{"formula": "Ba6SbAs2I3", "sg": "C2/m", "xc": "r2SCAN+rVV10", "formation energy [eV per atom]": -1.72}
{"formula": "Ni2RhIr7", "sg": "P3m1", "xc": "PET-OMat-S (machine-learned potential)", "formation energy [eV per atom]": 0.06}
{"formula": "ZnNa2Ge2Se6", "sg": "I4/mcm", "xc": "r2SCAN+rVV10", "formation energy [eV per atom]": -0.72}
{"formula": "RaZnAm2O5", "sg": "I4/mcm", "xc": "r2SCAN", "formation energy [eV per atom]": -2.71}
{"formula": "PuAgKCl5", "sg": "C2/c", "xc": "r2SCAN+U", "formation energy [eV per atom]": -1.92}
{"formula": "Ca2Fr3I2Cl5", "sg": "I4/mmm", "xc": "r2SCAN+rVV10", "formation energy [eV per atom]": -2.41}
{"formula": "Cs4NaPu3Br12", "sg": "C2/m", "xc": "r2SCAN+U", "formation energy [eV per atom]": -2.01}
{"formula": "Zn15Au2Zr2", "sg": "R-3m", "xc": "r2SCAN", "formation energy [eV per atom]": -0.23}
{"formula": "Ru6LaCaB4", "sg": "Pmmm", "xc": "r2SCAN", "formation energy [eV per atom]": -0.37}
{"formula": "Ca3Hf3MoN8", "sg": "R-3m", "xc": "r2SCAN", "formation energy [eV per atom]": -1.47}
{"formula": "DyI2Cl", "sg": "C2/m", "xc": "r2SCAN+rVV10", "formation energy [eV per atom]": -1.96}
{"formula": "Fe2ZrScSi2C", "sg": "Cm", "xc": "r2SCAN", "formation energy [eV per atom]": -0.60}
{"formula": "Al2CuNi", "sg": "P4/mmm", "xc": "HSE06", "formation energy [eV per atom]": -0.48}
{"formula": "Sc2LiI6", "sg": "P-1", "xc": "r2SCAN+rVV10", "formation energy [eV per atom]": -1.38}
{"formula": "InAg4Sc5", "sg": "P4/mmm", "xc": "PET-OMAD-S (machine-learned potential)", "formation energy [eV per atom]": -0.34}
{"formula": "VPrO4", "sg": "I4_1/amd", "xc": "r2SCAN+rVV10", "formation energy [eV per atom]": -3.27}
{"formula": "CaLa2Au8", "sg": "C2/m", "xc": "r2SCAN", "formation energy [eV per atom]": -0.74}
{"formula": "HgCu2GeS2Te2", "sg": "C2", "xc": "optB88-vdW", "formation energy [eV per atom]": -0.26}
{"formula": "TlP15", "sg": "P-1", "xc": "r2SCAN+rVV10", "formation energy [eV per atom]": -0.02}
{"formula": "In3Se3S", "sg": "R-3m", "xc": "SevenNet-0 (machine-learned potential)", "formation energy [eV per atom]": -0.51}
{"formula": "Pt9FeTa2", "sg": "P4/mmm", "xc": "r2SCAN", "formation energy [eV per atom]": -0.59}
{"formula": "BaAlNpO6", "sg": "P312", "xc": "r2SCAN", "formation energy [eV per atom]": -2.97}
{"formula": "Cu2Mg4Y", "sg": "Cmmm", "xc": "r2SCAN", "formation energy [eV per atom]": -0.09}
{"formula": "Ga2ZnPo4", "sg": "Ama2", "xc": "PBEsol", "formation energy [eV per atom]": -0.13}
{"formula": "Ga9Zn2Ca3", "sg": "Immm", "xc": "r2SCAN", "formation energy [eV per atom]": -0.40}
{"formula": "BiZnSb", "sg": "I4/mmm", "case": "non-spin-polarized", "xc": "r2SCAN+rVV10", "formation energy [eV per atom]": 0.22}
{"formula": "YbKO2", "sg": "P6_3/mmc", "xc": "r2SCAN", "formation energy [eV per atom]": -2.77}
{"formula": "MoCoNiS4", "sg": "Pmm2", "xc": "r2SCAN+rVV10", "formation energy [eV per atom]": -0.67}
{"formula": "IrSn", "sg": "Cmcm", "xc": "SCAN", "remark": "doubtful: it includes the strain energy of another functional's geometry", "formation energy [eV per atom]": -0.25}
{"formula": "Sr3B2N4", "sg": "Pm-3m", "xc": "r2SCAN+rVV10", "formation energy [eV per atom]": -1.32}
{"formula": "CoGa3", "sg": "Cmcm", "xc": "r2SCAN", "formation energy [eV per atom]": -0.11, "experiment": "CoGa3 (P42/mnm): formation enthalpy = -118 kJ/mol (by high-temperature direct synthesis calorimetry)"}
{"formula": "NiCoP4", "sg": "C2/m", "case": "non-spin-polarized", "xc": "r2SCAN", "formation energy [eV per atom]": -0.47}